Benchmark for InI (Cmcm)

### Volume
| source | value | notes |
|---|---|---|
| PBE+SOC | 39.13 Å³/atom | calculated |
| GGA-PBE | 39.17 Å³/atom | calculated |
| revTPSS | 35.55 Å³/atom | calculated |
| DFT-LDA | 32.95 Å³/atom | calculated |
| PBE+D3 | 35.85 Å³/atom | calculated |
| r2SCANh | 37.99 Å³/atom | calculated |
| r2SCAN+rVV10+SOC | 35.97 Å³/atom | calculated |
| r2SCAN meta-GGA | 37.85 Å³/atom | calculated |
| revPBE+D3 | 35.51 Å³/atom | calculated |
| PBE0 | 38.55 Å³/atom | calculated |
| SCAN | 37.94 Å³/atom | calculated |
| AM05 | 36.04 Å³/atom | calculated |
| HSE06 hybrid DFT | 38.62 Å³/atom | calculated |
| GGA-PBEsol | 34.62 Å³/atom | calculated |
| lab | 37.20 Å³/atom | diffraction |
| lab | 37.35 Å³/atom | diffraction |

### Density
| source | value | notes |
|---|---|---|
| HSEsol | 5.69 g/cm³ | calculated |
| r2SCANh | 5.25 g/cm³ | calculated |
| rev-vdW-DF2 | 5.42 g/cm³ | calculated |
| r2SCAN+rVV10 | 5.58 g/cm³ | calculated |
| optB86b-vdW | 5.5 g/cm³ | calculated |
| GGA-PBEsol | 5.792 g/cm³ | calculated |
| HSE06+D3 | 5.82 g/cm³ | calculated |
| GGA-PBE | 5.12 g/cm³ | calculated |
| r2SCAN meta-GGA | 5.3 g/cm³ | calculated |
| HSE06 hybrid DFT | 5.199 g/cm³ | calculated |
| lab | 5.32 g/cm³ | orthorhombic, 298 K |

### Entropy at 300 K
| source | value | notes |
|---|---|---|
| GGA-PBEsol | 117.2 J/(K mol InI) | calculated |
| lab | 131.5 J/(mol K) | standard entropy, 298 K |
| lab | 130 J/(mol K) | standard entropy, 298 K |
| lab | 123.8 J/(mol K) | standard entropy, orthorhombic, 298 K |
| lab | 124 J/(mol K) | standard entropy |

### Cohesive energy
| source | value | notes |
|---|---|---|
| the RPA on formation and cohesion (on r2SCAN's orbitals) | 2.39 eV/atom | calculated |
| r2SCAN meta-GGA | 2.37 eV/atom | calculated |
| r2SCAN+rVV10 | 2.57 eV/atom | calculated |
| diffusion Monte Carlo, on the r2SCAN+rVV10 structure | 2.45 eV/atom | calculated |
| RPA, on the r2SCAN+rVV10 structure | 2.38 eV/atom | calculated |
| AFQMC, on the r2SCAN+rVV10 structure | 2.58 eV/atom | calculated |
| GGA-PBE | 2.3 eV/atom | calculated |
| AFQMC | 2.593 eV/atom | calculated |
| lab | 2.35 eV per atom | - |

### Electronic dielectric constant
| source | value | notes |
|---|---|---|
| GGA-PBEsol | 11.18 | calculated |
| r2SCAN0 | 7.21 | calculated |
| r2SCAN meta-GGA | 8.2 | calculated |
| GGA-PBE | 8.34 | calculated |
| DFT-LDA | 12.3 | calculated |
| r2SCAN+rVV10 and r2SCAN | 9.1 | calculated |
| r2SCAN+rVV10 shifted to the HSE06 gap | 8.94 | calculated |
| PBE0 | 7.38 | calculated |
| r2SCAN+rVV10 with independent particles and HSE06's gap, on the r2SCAN+rVV10 structure | 8.94 | calculated |
| HSE06 hybrid DFT | 7.53 | calculated |
| r2SCAN+rVV10 | 9.18 | calculated |
| r2SCAN+rVV10 with independent particles and HSE06's gap | 8.94 | calculated |
| revPBE+D3 | 10.1 | calculated |
| HSE06+D3 | 9.49 | calculated |
| lab | 7.7 | - |

### Thermal expansion at 300 K
| source | value | notes |
|---|---|---|
| GGA-PBEsol | 40.15 10⁻⁶/K | calculated |
| lab | 21 10⁻⁶/K | along b, 295 K, room-temperature value quoted from Sidorov et al. |
| lab | 72 10⁻⁶/K | along c, 295 K, room-temperature value quoted from Sidorov et al. |
| lab | 17 10⁻⁶/K | along a, 295 K, room-temperature value quoted from Sidorov et al. |
| lab | 11 10⁻⁶/K | along a, 298 to 498 K, X-ray diffraction |

### Static dielectric constant
| source | value | notes |
|---|---|---|
| DFT-LDA | 41.5 | calculated |
| HSEsol | 41.3 | calculated |
| r2SCAN meta-GGA | 49.8 | calculated |
| revPBE+D3 | 34.1 | calculated |
| PBE0 | 40.4 | calculated |
| GGA-PBE | 41.8 | calculated |
| HSE06+D3 | 36.1 | calculated |
| r2SCAN+D4 | 47.2 | calculated |
| GGA-PBEsol | 40.7 | calculated |
| r2SCAN+D3 | 46.3 | calculated |
| HSE06 hybrid DFT | 40.8 | calculated |
| r2SCAN0 | 48 | calculated |
| PBE+D3 | 36 | calculated |
| r2SCAN and r2SCAN+rVV10 | 44.5 | calculated |
| lab | 26 | orthorhombic, 298 K |
| lab | 25.7 | - |

### Formation energy
| source | value | notes |
|---|---|---|
| revTPSS | -0.505 eV/atom | calculated |
| r2SCAN meta-GGA | -0.55 eV/atom | calculated |
| PBE+D3 | -0.465 eV/atom | calculated |
| PET-OMATPES (a learned potential that was trained on r2SCAN), at its own relaxed structure and not DFT's | -0.551 eV/atom | calculated |
| GGA-PBE | -0.582 eV/atom | calculated |
| PBE0 | -0.547 eV/atom | calculated |
| HSE06 hybrid DFT | -0.534 eV/atom | calculated |
| SCAN | -0.642 eV/atom | calculated |
| the RPA on formation and cohesion (on r2SCAN's orbitals) | -0.56 eV/atom | calculated |
| PET-OMat (a learned potential that was trained on PBE), at its own relaxed structure and not DFT's | -0.488 eV/atom | calculated |
| GGA-PBEsol | -0.586 eV/atom | calculated |
| r2SCAN, corrected for spin-orbit coupling | -0.526 eV/atom | calculated |
| r2SCANh | -0.565 eV/atom | calculated |
| DFT-LDA | -0.691 eV/atom | calculated |
| lab | -27.8 kcal/mol, or -0.603 eV/atom | formation enthalpy, 298 K |
| lab | -116 kJ/mol, or -0.601 eV/atom | formation enthalpy, 298 K |

### Heat capacity at 300 K
| source | value | notes |
|---|---|---|
| GGA-PBEsol | 53.34 J/(K mol InI) | calculated |
| lab | 12.394 cal/(mol K) | heat capacity, 298 K |

### Melting point
| source | value | notes |
|---|---|---|
| r2SCAN meta-GGA | 472.5 K | calculated |
| lab | 638 K | - |
| lab | 364.4 °C, or 637.5 K | - |
| lab | 637 K | orthorhombic |